Simulation summary

Q: What does DFT (PBEsol) give for In₂AsN (space group P4/mmm) (at 8 GPa)?
A: The frequency of the lowest Γ-point optical mode (negative values denote imaginary frequencies) is -141.2 cm⁻¹.

Task: estimate the HISS result for AuSn₃Sb (space group P2₁/c).
Answer: N(E) within ~0.4 eV of EF 0.347 states/eV per atom

Task: estimate the DFT (r2SCAN) result for Ti₂NbCu (space group P4/mmm).
Answer: absorption cross section per unit volume of a small sphere in water from 400 to 700 nm 15 μm²/μm³ and absorption cross section per unit volume of a small sphere in water from 700 to 1350 nm 4.5 μm²/μm³

Q: What does DFT (r2SCAN) give for Ta2NbMn (space group P4/mmm)?
A: The Drude plasma frequency is 6.36 eV, the RMS Fermi velocity is 6.23 ×10⁵ m/s, the ρλ is 7.85 ×10⁻¹⁶ Ω m², the minimum unscreened plasma frequency is 5.11 eV, the ħω_p (max) is 6.90 eV and the ρλ along the most favorable axis is 6.81 ×10⁻¹⁶ Ω m².

Task: estimate the hybrid DFT (HSE06) result for Si substituting for As in Ca2ZnNAs (space group P4/mmm) (1 in 6).
Answer: N(E) within ~0.4 eV of EF 0.103 states/eV per atom

Q: What does DFT (r2SCAN) give for a film of TiP on GaSb(001)?
A: The interfacial energy is 1.27 J/m2.

Q: What does r²SCAN+U give for Li4CrSnO6 (space group C2)?
A: The magnetic moment is 0.17 μB per atom.

Task: estimate the DFT (r2SCAN) result for CaMoN₃ (space group C2/m) (at 300 K).
Answer: lattice thermal conductivity 7.4 W/(m K), lattice contribution to thermal conductivity in the isotopically pure limit 7.5 W/(m K), lattice thermal conductivity at a grain size of 100 nm 5.2 W/(m K), phonon thermal diffusivity 3.4 mm²/s, CV/V 2.18 MJ/(m³ K) and heat-capacity-weighted anharmonic linewidth (% of frequency) 1.9

Q: What does r²SCAN+rVV10 give for Sb₃Se₄ (space group C2/m)?
A: The reflectance at 450 nm is 65 %, the reflectance at 550 nm is 62 %, the reflectance at 633 nm is 60 % and the reflectance at 650 nm is 61 %.

Task: estimate the DFT (r2SCAN) result for Zr₂TcIn (space group P4/mmm).
Answer: formation energy -0.46 eV per atom

Task: estimate the r²SCAN+rVV10 and r²SCAN result for 2H-GaSb.
Answer: Fröhlich polaron constant α of conduction electrons 0.040, electron-polaron binding energy Eb 1.2 meV, polaron-renormalized electron effective mass 0.12 m₀, Frohlich coupling strength for holes 0.055 and hole polaron binding energy 1.6 meV

Q: What does hybrid DFT (HSE06) give for L12 MnNi3 (space group Pm-3m) (+0.8% biaxial strain in the (001) plane)?
A: The V/N is 11.6 A^3/atom.
When unstrained MnNi3 (Pm-3m) is measured, the volume is 11.60 Å³/atom (diffraction).

Q: What does DFT (r2SCAN) give for CoBiS (space group Pmn2₁) (+0.75% biaxial strain in the (010) plane)?
A: The maximum first-shell bond length around cobalt is 2.585 angstrom and the lattice strain Δd/d0 of the (010) planes is -0.591 %.

Task: estimate the DFT (r2SCAN) result for YBiIn2O6 (space group P-6m2) (2 + 2 superlattice).
Answer: density 7.029 g/cc, average distance from each atom to its closest neighbor 2.164 angstrom, a 3.676 angstrom, unit-cell parameter c 25.17 angstrom, average distance between Y and its 6 nearest neighbours 2.326 angstrom and average distance between Bi and its 6 nearest neighbours 2.396 angstrom

Task: estimate the DFT (r2SCAN) result for LaNb₃O₉ (space group C2).
Answer: elastic tensor component C44 49.9 GPa, elastic tensor component C55 66.0 GPa, elastic tensor component C66 35.2 GPa, elastic tensor component C15 -32.3 GPa, elastic tensor component C25 -17.7 GPa and elastic tensor component C35 6.3 GPa

Q: What does HSE06 with spin–orbit coupling give for beta-BaCu₄S₃?
A: The relaxation-time-normalized electrical conductivity of the undoped crystal at 600 K is 0.00070 ×10¹⁸ per Ω m s and the relaxation-time-normalized electrical conductivity of the undoped crystal at 900 K is 0.022 ×10¹⁸ per Ω m s.